The measured first electron affinity of yttrium is 0.31 eV.

The first electron affinity of the zirconium atom is 0.43 eV.

For niobium, the first electron affinity is 0.92 eV.

The first electron affinity of molybdenum is 0.75 eV.

In the gas phase, ruthenium has a first electron affinity of 1.05 eV as a free atom.

For rhodium, the first electron affinity is 1.14 eV.